Simulation summary

SiSb3 (R-3m, rhombohedral) by PET-MAD-S 1.6 (machine-learned potential) -> atomic volume 28.7 A^3/atom
Cu3Ti-type Cu3Sn by r2SCAN -> atomic volume 14.0 A^3/atom [expt.: volume 14.05 Å³/atom (diffraction)]
AgAlS2 (P3m1) by r2SCAN -> atomic volume 18.3 A^3/atom [expt.: volume 18.14 Å³/atom (diffraction)]
NiAs-type scandium monotelluride (P6_3/mmc, hexagonal) by HISS -> atomic volume 25.4 A^3/atom
V5W(PO4)6 (P1, triclinic) by r2SCAN+U -> atomic volume 12.3 A^3/atom
ZrSiC2 (P3m1, trigonal), +2.4% biaxial strain in the (0001) plane by PET-OMAD-S (machine-learned potential) -> atomic volume 13.5 A^3/atom
orthorhombic platinum monosilicide by r2SCAN -> atomic volume 15.1 A^3/atom [expt.: volume 14.95 Å³/atom (diffraction)]
Ag2ZnAsSeS3 (P1, triclinic) by PET-OMAD-S (machine-learned potential) -> atomic volume 22.3 A^3/atom